First-principles data

Formula; Space group; System; Method; Remark; Result; experiment
Pnma Tl2BeF4(001) on Fd-3m Si(100); -; -; r2SCAN+rVV10 with HSE06 band edges; -; "ΔEv (film relative to the substrate) -2.98 eV; ΔEc (film relative to the substrate) 0.976 eV"; -
Pt4SiGe; Imma; -; PBEsol; -; mean atomic volume 15.2 Å³/atom; -
Zn4Te3Se; P-43m; temperature: 300; Boltzmann equation in PBEsol; -; "average phonon thermal conductivity at room temperature from Boltzmann transport with the PBEsol functional 12.92 W/m·K; smallest eigenvalue of κ_lat (PBEsol, phonon BTE, T = 300 K) 12.92 W/m·K; ratio of κph in the most conductive direction to that in the least conductive (300 K, Boltzmann equation, PBEsol) 1.00; mean relative phonon linewidth at room temperature (BTE, PBEsol) 1.12 %; relative contribution of phonon coherences to the lattice thermal conductivity at room temperature (BTE, PBEsol) 1.79 %"; -
Nb2PdAl3; P63/mmc; -; r2SCAN; -; electronic DOS at the Fermi energy 0.24 per eV per atom; -
Sc5Pd9Si7; P-6; -; r2SCAN; -; electronic DOS at the Fermi energy 0.29 per eV per atom; -
Ba7InB6O18; R-3; -; r2SCAN; without LO-TO splitting; highest phonon wavenumber at q = 0 (without LO–TO splitting) 1243 cm-1; -
Ge4STe3; R3m; -; PBEsol; doubtful: the gap is so narrow that the bands may be inverted; reciprocal of the direction-averaged inverse hole effective mass 0.082 m_0; -
SrLaGaO4; I4mm; Y on Sr's site, in the growth that favours it most; r2SCAN with HSE06 band edges; further charges may be stable; "energy of formation for net charge +1 with the electron chemical potential at the VBM -2.62 eV; energy of formation for net charge 0 with the electron chemical potential at the VBM 2.15 eV"; -
CaMgB14; Imma; Ca vacancy; r2SCAN with HSE06 band edges; -; "donor level (+1/0) above Ev 0.40 eV; donor level (+1/0) below Ec 1.37 eV; acceptor level (0/-1) above Ev 0.72 eV; acceptor level (0/-1) below Ec 1.05 eV; double acceptor level (-1/-2) above Ev 1.29 eV; double acceptor level (-1/-2) below Ec 0.48 eV"; -
Co3P (tricobalt phosphide); Pnma; -; r2SCAN; -; total magnetic moment per atom 0.88 μ_B/atom; -
Rb4GeSiTe6; P1; -; r2SCAN+rVV10; -; "mean atoms-in-molecules (AIM) basin volume for Rb 30.8 Å3; mean atoms-in-molecules (AIM) basin volume for Ge 20.7 Å3; mean atoms-in-molecules (AIM) basin volume for Si 16.4 Å3; mean atoms-in-molecules (AIM) basin volume for Te 53.8 Å3"; -
AlIn4AgSe8; P-42m; -; optB88-vdW; -; lowest optical phonon frequency at Γ (imaginary shown as negative) 25.67 cm-1; -
NdMnO3 (neodymium manganite); Pnma; -; r2SCAN+U; without LO-TO splitting; highest phonon wavenumber at q = 0 (without LO–TO splitting) 601 cm-1; highest zone-centre phonon 606.2 cm⁻¹ (polarized micro-Raman at room temperature)
Ni6AlGe; P4/mmm; -; r2SCAN; -; "elastic modulus c11 305 GPa; elastic modulus c12 162 GPa; elastic modulus c13 160 GPa; elastic modulus c33 304 GPa; elastic modulus c44 133 GPa; elastic modulus c66 136 GPa"; -
ZnSiAsP; I212121; start: r²SCAN; GW (G0W0 from r2SCAN); -; calculated energy band gap 1.96 eV; -
Rh4HfCaSi4; P4/mmm; -; r2SCAN; -; "Ca-3d N(EF) per eV per Ca atom 0.10; Hf-5d N(EF) per eV per Hf atom 0.56; Rh-4d N(EF) per eV per Rh atom 0.18; Si-3p N(EF) per eV per Si atom 0.10"; -
Mn3LaBa4O12; R-3m; -; r2SCAN+U; -; "3d orbital population per Mn atom (occupied states) 4.8; occupied Mn 3d band center relative to the Fermi level -3.46 eV; 2p orbital population per O atom (occupied states) 5.0; occupied O 2p band center relative to the Fermi level -1.95 eV"; -
Ir5CoV4; P4/mmm; -; r2SCAN; -; "V-3d N(EF) per eV per V atom 1.34; Co-3d N(EF) per eV per Co atom 0.86; Ir-5d N(EF) per eV per Ir atom 0.51"; -
Mn2GaGe; I4/mmm; double counting: fixed, kelvin: 600; r2SCAN+DMFT at 600 K with a fixed double counting; -; magnetic-ion share of the DMFT DOS at the gap edge where that share is smaller (0 if gapless or if a wide band sets the gap) 0.00 %; -
LaNpF6; Imm2; -; r2SCAN; -; "density-of-states mass of conduction electrons 31 m_0; effective density of states for electrons at room temperature 4.3e+21 cm⁻³; CB1–CB2 separation within the CBM spin channel 0.00 eV; energy separation to the opposite-spin conduction band minimum 0.10 eV; mh* (DOS) 42 m_0; effective density of states in the valence band at room temperature 6.8e+21 cm⁻³"; -
MgCd7Te8; F-43m; Mg vacancy, in the growth that favours it most; r2SCAN+rVV10 with HSE06 band edges; further charges may be stable; "energy of formation for net charge +1 with the electron chemical potential at the VBM 2.73 eV; energy of formation for net charge 0 with the electron chemical potential at the VBM 2.07 eV; energy of formation for net charge -1 with the electron chemical potential at the VBM 2.24 eV; energy of formation for net charge -2 with the electron chemical potential at the VBM 2.94 eV"; -
HgAg2F5; C2/c; -; HSE06; -; calculated energy band gap 0.00 eV; -
TiPbF6; Fm-3m; -3% uniaxial strain along [001]; PBEsol; -; "lowest optical phonon frequency at Γ (imaginary shown as negative) -65.75 cm-1; mean clamped-ion dielectric constant 2.550; isotropically averaged refractive index n(λ → ∞) 1.597; signed birefringence (nε − nω) 0.000"; -
amorphous GaGeAsSe (atomic ratio Ga:Ge:As:Se = 12:11:28:49); -; -; r2SCAN+rVV10; a learned potential made the glass; density 4.65 g/cm³; -